Simulation summary

## BaLi₄P₂ (Cmmm, No. 65)
rev-vdW-DF2 results
cell volume per atom: 20.7 Å^3/atom

## KAuCl₂ (R3̄m, No. 166)
r2SCAN+rVV10 results
cell volume per atom: 35.7 Å^3/atom

## ilmenite-type MnTiO₃
PBE results
cell volume per atom: 10.9 Å^3/atom
observed: volume 10.89 Å³/atom (diffraction)

## SrPbWMoO₈ (I4̄, No. 82)
BEEF-vdW results
cell volume per atom: 15.7 Å^3/atom

## LaBN (Cmcm, No. 63)
r²SCAN results
cell volume per atom: 14.3 Å^3/atom

## In₂TeSe₄ (I4/m, No. 87)
r2SCAN+rVV10 results
cell volume per atom: 28.5 Å^3/atom

## C₆H₁₈Cl₄P₂W (P2₁/c, No. 14)
r2SCAN+rVV10 results
cell volume per atom: 11.5 Å^3/atom
observed: volume 11.71 Å³/atom (100 K, diffraction)

## Ti2CGe MAX phase (P63/mmc), +1.5% biaxial strain in the (10-10) plane
r²SCAN results
cell volume per atom: 13.6 Å^3/atom

## WPt₅ (Cmmm, No. 65)
EAM (force field) results
cell volume per atom: 15.5 Å^3/atom

## C₄H₇I₂NS₂ (Cc, No. 9), at 10 GPa
PBEsol+D3 results
cell volume per atom: 10.5 Å^3/atom
observed: C4H7I2NS2 (Cc) at ambient pressure: volume 15.58 Å³/atom (293 K, diffraction)

## AgSn2As3 (Cc)
r2SCAN+rVV10 results
cell volume per atom: 27.4 Å^3/atom

## ordered Sr₀.₇₅Ca₀.₂₅O (Pm3̄m, No. 221)
r²SCAN results
cell volume per atom: 16.4 Å^3/atom

## ordered Mg₀.₅Zn₀.₅La (Fm3̄m, No. 225)
optB86b-vdW results
cell volume per atom: 27.9 Å^3/atom

## ZnCdMnNbO₆ (P1, No. 1), spins alternating (010) planes
r²SCAN results
cell volume per atom: 11.3 Å^3/atom

## V₃Ni₆Ga (P2₁/m, No. 11)
r²SCAN results
cell volume per atom: 11.4 Å^3/atom

## BaMgAg2 (R-3m)
LDA results
cell volume per atom: 26.3 Å^3/atom

## La₂Pd₃GaAl₄ (P4̄m2, No. 115)
r²SCAN results
cell volume per atom: 19.9 Å^3/atom

## SiO2 (Ibam)
HSE06 results
cell volume per atom: 13.6 Å^3/atom
observed: SiO2 (P3121): volume 12.58 Å³/atom (diffraction)

## Mg6Pd5In (Immm)
r²SCAN results
cell volume per atom: 16.6 Å^3/atom

## CsTbCdSe₃ (Cmcm, No. 63)
optB88-vdW results
cell volume per atom: 31.6 Å^3/atom
observed: volume 31.23 Å³/atom (153 K, diffraction)

## Zr₃Co₃Zn₂Hg (Amm2, No. 38), Amm2 order with 33% unlike pairs
r²SCAN results
cell volume per atom: 16.0 Å^3/atom

## ordered V₂In₀.₅Ga₀.₅ (C2/m, No. 12)
HSE12s+SOC results
cell volume per atom: 14.6 Å^3/atom

## TbMgInCl6 (P-31c)
r2SCAN+rVV10 results
cell volume per atom: 29.0 Å^3/atom

## zinc blende AlP
r2SCANh results
cell volume per atom: 20.4 Å^3/atom

## VF₅ (P4/n, No. 85), at 3 GPa
HSE06+D3 results
cell volume per atom: 12.3 Å^3/atom
observed: VF5 (Pnma) at ambient pressure: volume 14.16 Å³/atom (diffraction)

## La2FeCrO6 (P21/c)
r2SCAN+U results
cell volume per atom: 12.0 Å^3/atom

## Mg₂PdAg₅ (Pbam, No. 55)
r²SCAN results
cell volume per atom: 17.0 Å^3/atom

## CrIr₄Rh₂Pd (P4̄m2, No. 115)
PET-OMat-S (machine-learned potential) results
cell volume per atom: 14.1 Å^3/atom

## YNi₂C₂ (Pm, No. 6)
r²SCAN results
cell volume per atom: 11.9 Å^3/atom

## KCaUBr₆ (P3̄1c, No. 163)
r2SCAN+U results
cell volume per atom: 38.4 Å^3/atom

## Ta₂Si (P3̄m1, No. 164)
mBEEF results
cell volume per atom: 16.9 Å^3/atom

## ordered MgBr₀.₅I₁.₅ (Pm, No. 6)
r2SCAN+rVV10 results
cell volume per atom: 32.6 Å^3/atom